Pd2CuAu [R3m, #160]; r2SCAN meta-GGA; states at Fermi level with spin-orbit coupling: 0.53 per eV per atom
YPd2Sb [Fm-3m, #225], hole transport; r²SCAN + spin-orbit coupling (remark: The undoped crystal's own electrons and holes change the coefficient by 10 μV/K or more up to 10²¹ per cm³ at 300 K, up to 10²¹ at 600 K and up to 10²¹ at 900 K, and the second set's often at heavier doping and lower temperature too. Those values, of which some even have their sign reversed, hang on the overlap, and on giving electrons and holes the same relaxation time. HSE06 gives these bands no gap); Seebeck coefficient at 900 K (doping 1e+18 per cm³): -15 μV/K; Seebeck coefficient at 900 K (doping 1e+19 per cm³): -15 μV/K; Seebeck coefficient at 900 K (doping 1e+20 per cm³): -15 μV/K; Seebeck coefficient at 900 K (doping 1e+21 per cm³): -13 μV/K
RbKAs2P [Fmmm, #69]; r²SCAN+rVV10; volume: 31.6 Å³ per atom
hexagonal ZnO(0001)A/cubic BP(111)B stack; r²SCAN+rVV10; work of separation: 3.81 J/m²; shortest distance across: 1.51 Å; interface dipole: -2.03 eV
BaZnAs2 [I4/mmm]; r²SCAN+rVV10; formation energy: -0.84 eV per atom
ordered VSi0.75Ge0.25S [I-42m, #121]; r²SCAN+rVV10 (remark: without LO-TO splitting); highest zone-center phonon: 515 cm⁻¹
orthorhombic AlO2H(100) covered by cubic ZrN(100); r²SCAN+rVV10 with HSE06 band edges (remark: this method failed a lab check: a barrier's change between two metals on one substrate); electron barrier: 1.98 eV; hole barrier: 5.87 eV
Li3Ti3Ir3SnSi2 [Imm2, #44], (100) biaxial strain, ε = +2.25%; HLE17; calculated band gap: 0.97 eV
NiWO4 [P2/c]; optB88-vdW; spin moment of Ni: 1.48 μB; vs lab value: ordered moment 2.25 μB (single crystal, for Ni, single-crystal neutron diffraction)
ZrAgGa2 [P4/mmm, #123], pressure: 3 GPa; r2SCAN meta-GGA; lattice constant a: 4.174 Å; lattice constant c: 3.921 Å; density: 8.232 g/cm³; mean distance to the nearest neighbour: 2.863 Å; shortest distance from Ag to its first shell of neighbours: 2.863 Å; longest distance from Ag to its first shell of neighbours: 2.951 Å
MgPt5Bi [P4/mmm, #123]; r2SCAN meta-GGA; absorption of a small sphere in water (400 to 700 nm): 12 μm²/μm³; absorption of a small sphere in water (700 to 1350 nm): 3.1 μm²/μm³
Sr3PtBi3 [C2/m, #12]; r²SCAN+rVV10; nearest neighbours (Pt–Bi): 2.75 Å; nearest neighbours (Bi–Bi): 3.18 Å; nearest neighbours (Sr–Bi): 3.29 Å; nearest neighbours (Sr–Pt): 3.41 Å
NaGaCl4 [P2_12_12_1, #19], negative charge carriers (e⁻); r²SCAN + spin-orbit coupling; highest power factor over relaxation time (300 K): 3.0 ×10¹⁰ W/(m K² s); highest power factor over relaxation time (600 K): 7.7 ×10¹⁰ W/(m K² s); highest power factor over relaxation time (900 K): 12 ×10¹⁰ W/(m K² s)
RaSr2Te3 [P-3m1, #164]; r²SCAN+rVV10; hole mass (in the ab plane): 0.74 m_e; hole mass (along c): 0.66 m_e
Co2VSi3 [P-4m2, #115]; DFT (PBEsol); bulk modulus: 198 GPa
Sr2CuO2(CO3) [I-42m, #121]; r2SCAN meta-GGA; volume: 12.7 Å³ per atom